First-principles data

Within r²SCAN+rVV10 with HSE06 band edges, I4/mmm Ba2ZrO4(001) on Fm-3m PbTe(100) is found to have a hole barrier from the film into the substrate of -1.54 eV and an electron barrier from the substrate into the film of 2.69 eV.

ordered In1.5Ga0.5O3 (111) in Ia-3 (outermost layer 3 O, subsurface 3 O and 6 O) was studied in r2SCAN, where its filled surface-state position with respect to the VB maximum equals 0.42 eV and its directionally averaged tensile surface stress equals 1.9 N/m.

In2Au4CuSr in R-3m was studied in r2SCAN, where its occupation n_5p per In atom equals 2.5 and its mean energy of the filled indium 5p states measured from the Fermi level equals -3.33 eV.

Within r2SCAN, RuZnO4 (110) in P2/c (outermost layer O, subsurface O) is found to have a surface energy γ of 0.66 J/m2.

TiVMo2N2 in Amm2 was studied in MACE-MPA-0 (machine-learned potential) (remark: without LO-TO splitting), where its highest-frequency Γ mode without LO–TO splitting equals 595 1/cm.

SrLaAgSe2S in Cmcm was studied in r²SCAN and r²SCAN+rVV10, where its highest polar LO phonon frequency equals 256 1/cm.

Al24Pt9La4 in P-1 was studied in r2SCAN, where its DOS at the Fermi level equals 0.20 per eV per atom.

In experiments on MoFeCa2O6 (P21/c), the volume is 11.52 Å³/atom (diffraction). MoFeCa2O6 in C2/m was studied in r²SCAN+U, where its cell volume per atom equals 11.8 Å³ per atom.

SnIn14Zn in P4/mmm was studied in r2SCAN, where its bandgap calculated with spin–orbit coupling (SOC) equals 0.00 eV.

Within r²SCAN-L, Cd2Ni2Pt2TiZr in P-4m2 (superlattice, 2/2 stacking) is found to have an electronic DOS in a window of about ±0.4 eV centered on the Fermi energy of 0.709 states/eV per atom.

Cu2K2SeS in P-6m2 was studied in r²SCAN+rVV10 with independent particles and HSE06's gap, where its spread in the absorption edge across light polarizations equals 2.54 eV, its electronic contribution to the relative permittivity at the independent-particle level equals 5.48, its theoretical maximum solar cell efficiency for a film 500 nm thick equals 31.6 % and its absorption coefficient at 589 nm equals 4.17 per μm.

Within r²SCAN+U, Ba3MnSn2O9 in P-3m1 is found to have a mean phonon frequency ⟨ω⟩ for Ba atoms of 120 1/cm, a mean phonon frequency ⟨ω⟩ for Mn atoms of 296 1/cm, a mean phonon frequency ⟨ω⟩ for Sn atoms of 215 1/cm and a mean phonon frequency ⟨ω⟩ for O atoms of 375 1/cm.

Ir8Ni in I4/mmm was studied in r2SCAN, where its principal EFG component Vzz at the Ni site equals -0.25 ×10²¹ V/m², its asymmetry parameter η of the Ni EFG tensor equals 0.00, its unsigned quadrupole coupling constant (QCC) of Ni equals 0.963 MHz and its highest NQR transition frequency for Ni equals 0.482 MHz.

Within r²SCAN shifted to the HSE06 gap, Cs3Hg2PdF9 in P-3m1 is found to have a refractive index at 589 nm (E ⊥ c) of 1.81 and a RI at 589 nm (along c) of 1.77.

Within r2SCAN, ZnSc4S2 in Cmcm is found to have a scandium 3d density of states at the Fermi energy per eV per scandium atom of 1.07, a zinc 3d density of states at the Fermi energy per eV per zinc atom of 0.021 and a sulfur 3p density of states at the Fermi energy per eV per sulfur atom of 0.056.

a-Zn–Al–Si–O (15.1 at.% Zn, 14.7 at.% Al, 11 at.% Si and 59.2 at.% O) was studied in r²SCAN+rVV10 (remark: a learned potential made the glass), where its mass density equals 3.578 g/cm^3, its Young's modulus (Y) equals 94.935 GPa, its mean cation coordination number equals 4.205, its average nearest-neighbor bond length equals 1.826 Å and its E_form equals -2.625 eV atom⁻¹.

CaFe2Si2 in Fmmm was studied in BEEF-vdW, where its electronic DOS in a window of about ±0.4 eV centered on the Fermi energy equals 0.850 states/eV per atom, its spin polarization near the Fermi level equals -45.04 % and its highest spin magnetic moment among all atomic sites equals 0.961 μ_B.

orthorhombic antiperovskite Sr3SiO was studied in r²SCAN+rVV10, where its elongation of the equilibrium crystal habit equals 1.01, its flatness of the crystal's equilibrium form equals 1.04, its Wulff area fraction of the main facet family equals 59 %, its area-weighted mean surface energy from the Wulff construction equals 0.80 J/m2, its E_f of a 5 nm nanoparticle equals -1.362 eV atom⁻¹ and its Wulff shape sphericity Ψ equals 0.91.

Within r²SCAN+SOC, C6H6Cl6FeO9Ru2 in P-1 (at p = 1.5 GPa) is found to have a highest spin magnetic moment among all atomic sites of 3.621 μ_B and a max. abs. orbital moment on a single atom of 0.039 μ_B.

Within r2SCAN, Ga3Rh2Ti3 in P-62m is found to have a cell volume per atom of 15.5 Å³ per atom.

Within r2SCAN, VCrMnS4 in Cm is found to have an average Mn Bader charge of 1.29 e, an average Cr Bader charge of 1.38 e, an average V Bader charge of 1.40 e and an average S Bader charge of -1.02 e.

Ba3ZnTiWO9 in P63mc was studied in r2SCAN, where its 298 K rms displacement ⟨u_c²⟩^(1/2) of barium atoms equals 0.091 Å, its 298 K rms displacement ⟨u_⊥c²⟩^(1/2) of barium atoms equals 0.084 Å, its 298 K rms displacement ⟨u_c²⟩^(1/2) of zinc atoms equals 0.080 Å, its 298 K rms displacement ⟨u_⊥c²⟩^(1/2) of zinc atoms equals 0.081 Å, its 298 K rms displacement ⟨u_c²⟩^(1/2) of titanium atoms equals 0.065 Å and its 298 K rms displacement ⟨u_⊥c²⟩^(1/2) of titanium atoms equals 0.072 Å.

Within r²SCAN+U, Mo16YO44 in P1 is found to have a maximum local magnetic moment of 1.34 μ_B and a saturation magnetic polarisation Js of 0.01 T.

Y5ZnIn4 in P4/mmm was studied in r2SCAN, where its occupation n_4d per Y atom equals 2.2, its mean energy of the filled yttrium 4d states measured from the Fermi level equals -1.92 eV, its occupation n_3d per Zn atom equals 9.9, its mean energy of the filled zinc 3d states measured from the Fermi level equals -7.34 eV, its occupation n_5s per In atom equals 1.2 and its mean energy of the filled indium 5s states measured from the Fermi level equals -5.86 eV.